First-principles data

HSE06 with spin–orbit coupling gives In3AsS3 [Cm] an intrinsic thermopower at 900 K of -417 μV/K.
r²SCAN+rVV10 gives C8H7Co2O6P [Cc] a Vzz(P) of -2.63 ×10²¹ V/m² and an EFG asymmetry (P) of 0.72.
MACE-MPA-0 (machine-learned potential) predicts that HfCdGa2 [P4/mmm] has an E_form of -0.27 eV atom⁻¹.
r²SCAN with HSE06 band edges predicts that the V_Ag defect in silver nitrate [R3c] (remark: further charges may be stable) has a zero-phonon line for electron capture in charge state 0 of 2.23 eV, a lattice relaxation energy for electron capture by the 0 charge state of 0.87 eV, a ⟨ħω⟩ (e⁻ capture, initial q = 0) of 69 meV, a classical barrier for nonradiative electron capture in the 0 charge state of 0.54 eV, an emission maximum assuming radiative electron capture by a center of charge 0 of 1.37 eV and a luminescence band width at 300 K for capture of an electron by the defect with charge 0 of 0.62 eV.
PBEsol gives LiAgB2Te4 [I-4] a C13 of 47.12 GPa, a C33 of 64.17 GPa, a C44 of 29.65 GPa, a Poisson's ratio (Voigt–Reuss–Hill average) of 0.324, a polycrystalline longitudinal sound velocity of 3.808 km s⁻¹ and an isotropic aggregate VS of 1.945 km s⁻¹.
r2SCAN gives Cu2TiSn [P4/mmm] a log-log slope of magnetic moment versus volume of 2.79 and a bulk modulus under hydrostatic loading of 123 GPa.
HSE06 with spin–orbit coupling gives the InAs1−xPx (x = 0.8125)–In0.875Al0.125As0.25P0.75 heterointerface on a (110) InP substrate a barrier height for electrons going from InAs0.1875P0.8125 to In0.875Al0.125As0.25P0.75 of 0.106 eV, a barrier height for holes going from InAs0.1875P0.8125 to In0.875Al0.125As0.25P0.75 of 0.061 eV, a computed band gap of InAs0.1875P0.8125 of 1.180 eV and a computed band gap of In0.875Al0.125As0.25P0.75 of 1.348 eV.
HSE06 gives rock salt thorium mononitride [Fm-3m] a V/N of 17.0 A^3/atom. In experiments on it, the volume is 17.07 Å³/atom (diffraction).
r2SCAN gives the (101) surface of SrHg2 [Imma] (ending in 2 Hg over Sr) a work function Φ of 3.83 eV.
r²SCAN with HSE06 band edges predicts that the H_i defect in Al3O3N [R-3m] (in the growth limit that most favours this defect) has a formation energy E_f of the defect with charge +1 for a Fermi level at the top of the valence band of -1.09 eV and a formation energy E_f of the defect with charge -1 for a Fermi level at the top of the valence band of 5.99 eV.
r²SCAN+rVV10 predicts that 3R-MoTe2 [R3m] has an elastic constant C11 of 128 GPa, an elastic constant C12 of 33.5 GPa, an elastic constant C13 of 14.0 GPa, an elastic constant C33 of 38.4 GPa, an elastic constant C44 of 15.4 GPa and an elastic constant C14 of 3.5 GPa.
r2SCAN predicts that ZrTa2Al4 [I4/mmm] has a highest phonon energy ħω_max of 54 meV.